Computed values

When CS2 [P42/mnm] (at 4 GPa) is calculated with HSE06+D3 (remark: without LO-TO splitting), the highest Γ-point phonon frequency is 1553 1/cm. In experiments on CS2 (Cmce) at ambient pressure, the highest zone-centre phonon is 1530 cm⁻¹ (ATR infrared).
We ran PET-MAD-S 1.6 (machine-learned potential) on orthorhombic AlIn3PSb3 [#38] (remark: without LO-TO splitting) and found that its highest Γ-point phonon frequency is 318 1/cm.
We ran HISS on Ca7As3O2 [I4/mmm] (remark: without LO-TO splitting) and found that its highest Γ-point phonon frequency is 401 1/cm.
When orthorhombic VAg5O4F2 [#38] is calculated with r2SCAN (remark: without LO-TO splitting), the highest Γ-point phonon frequency is 807 1/cm.
We ran PET-MAD-S 1.6 (machine-learned potential) on MgHg2TeSSe [P21] (remark: without LO-TO splitting) and found that its highest Γ-point phonon frequency is 326 1/cm.
We ran r2SCAN on tetragonal SrHfO3 (strontium hafnium oxide) [#127] (remark: has imaginary modes; without LO-TO splitting) and found that its highest Γ-point phonon frequency is 796 1/cm.
When tetragonal Y-Hf-Zn compound YHfZn4 [#123] is calculated with PET-OMAD-S (machine-learned potential) (remark: without LO-TO splitting), the highest Γ-point phonon frequency is 187 1/cm.
When rhombohedral TlDyS2 (thallium dysprosium sulfide) [#166] is calculated with r²SCAN+rVV10 (remark: without LO-TO splitting), the highest Γ-point phonon frequency is 279 1/cm.
We ran r2SCAN on tetragonal ordered Sc0.75Al0.25N [#139] (pressure: 2.5 GPa) (remark: without LO-TO splitting) and found that its highest Γ-point phonon frequency is 621 1/cm.
We ran r2SCAN on MnCu3 [Pm-3m] (remark: without LO-TO splitting) and found that its highest Γ-point phonon frequency is 252 1/cm.
When tetragonal Gd-Au-In compound Gd2Au2In [#127] is calculated with r2SCAN (remark: without LO-TO splitting), the highest Γ-point phonon frequency is 139 1/cm.
We ran r2SCAN on tetragonal Cu2InAlS4 (copper indium aluminum sulfide) [#121] ([001] axis strained uniaxially by -1.5%) (remark: without LO-TO splitting) and found that its highest Γ-point phonon frequency is 451 1/cm.
We ran rev-vdW-DF2 on trigonal Si2Te3 [#162] (remark: without LO-TO splitting) and found that its highest Γ-point phonon frequency is 471 1/cm.
We ran SevenNet-0 (machine-learned potential) on orthorhombic ScMgNO [#57] (remark: without LO-TO splitting) and found that its highest Γ-point phonon frequency is 605 1/cm.
When monoclinic TiSiO4 [#13] is calculated with PBEsol (remark: without LO-TO splitting), the highest Γ-point phonon frequency is 841 1/cm.
When orthorhombic AgTiF5 (silver titanium fluoride) [#71] is calculated with r2SCAN (remark: has imaginary modes; without LO-TO splitting), the highest Γ-point phonon frequency is 620 1/cm.
When trigonal Ga3In3Sb4As2 [#156] is calculated with PET-MAD-S 1.6+D3(BJ) (machine-learned potential) (remark: without LO-TO splitting), the highest Γ-point phonon frequency is 232 1/cm.
We ran PBEsol on tetragonal LiGaS2 (lithium gallium sulfide) [#122] (remark: without LO-TO splitting) and found that its highest Γ-point phonon frequency is 380 1/cm.
We ran SevenNet-l3i5 (machine-learned potential) on monoclinic Sc6Zn6SnGe2 (scandium zinc tin germanide) [#12] (remark: without LO-TO splitting) and found that its highest Γ-point phonon frequency is 238 1/cm.
When tetragonal AgCuIn2Te4 (silver copper indium telluride) [#82] is calculated with r2SCAN (remark: without LO-TO splitting), the highest Γ-point phonon frequency is 170 1/cm.
When B2 AlCo [#221] is calculated with EAM (force field) (remark: without LO-TO splitting), the highest Γ-point phonon frequency is 293 1/cm.
We ran rigid-ion Morse (force field) on tetragonal Zn2GeO4 [#121] (in the unit cell of Zn2SiO4) (remark: without LO-TO splitting) and found that its highest Γ-point phonon frequency is 889 1/cm. Measurements on unstrained Zn2GeO4 (R-3) find a highest zone-centre phonon of 802 cm⁻¹ (micro-Raman).
We ran HSE06+D3 on monoclinic H2HgF4 [#12] (pressure: 6 GPa) (remark: doubtful: two programs disagree under rVV10; without LO-TO splitting) and found that its highest Γ-point phonon frequency is 1976 1/cm.
When ThCr2Si2-type Co2SrSi2 [#139] ((001)-plane biaxial strain: +1%) is calculated with r2SCAN (remark: without LO-TO splitting), the highest Γ-point phonon frequency is 390 1/cm.
We ran SevenNet-l3i5 (machine-learned potential) on orthorhombic Sc3GaO (scandium gallium oxide) [#47] (remark: without LO-TO splitting) and found that its highest Γ-point phonon frequency is 399 1/cm.
We ran PBEsol on hexagonal ScNb2B6 (scandium niobium boride) [#191] (remark: without LO-TO splitting) and found that its highest Γ-point phonon frequency is 833 1/cm.
When orthorhombic Si4C3Ge [#25] (pressure: 12 GPa) is calculated with HSE06 (remark: without LO-TO splitting), the highest Γ-point phonon frequency is 891 1/cm.
We ran SevenNet-0 (machine-learned potential) on CaRhZn [Pnma] (remark: without LO-TO splitting) and found that its highest Γ-point phonon frequency is 196 1/cm.
We ran r2SCAN on orthorhombic K2C2O4 [#55] (remark: without LO-TO splitting) and found that its highest Γ-point phonon frequency is 1665 1/cm.
We ran HSE06 on tetragonal V-Cr-Mn compound V2CrMn [#123] (remark: without LO-TO splitting) and found that its highest Γ-point phonon frequency is 340 1/cm.
When MnIn [P6/mmm] (+2% uniaxial strain along [11-20], other dimensions held) is calculated with PBEsol (remark: without LO-TO splitting), the highest Γ-point phonon frequency is 247 1/cm.
When γ-AlTi [#123] ([110] axis strained by +2.25%, remaining dimensions unchanged) is calculated with LDA (remark: without LO-TO splitting), the highest Γ-point phonon frequency is 310 1/cm.